Computed values

At the DFT-PBEsol level, rhombohedral BiFeO3 (space group R3c) (-3% biaxial strain in the (0001) plane, other dimensions held) shows a maximum local spin moment of 3.401 Bohr magnetons, a strain energy of 26.54 meV/atom and a mean in-plane stress σ$_∥$ (positive = tensile) of -12.54 GPa. When unstrained BiFeO3 (rhombohedrally distorted perovskite, R3c) is measured, the ordered moment is 4.11 μB (single crystal, for Fe).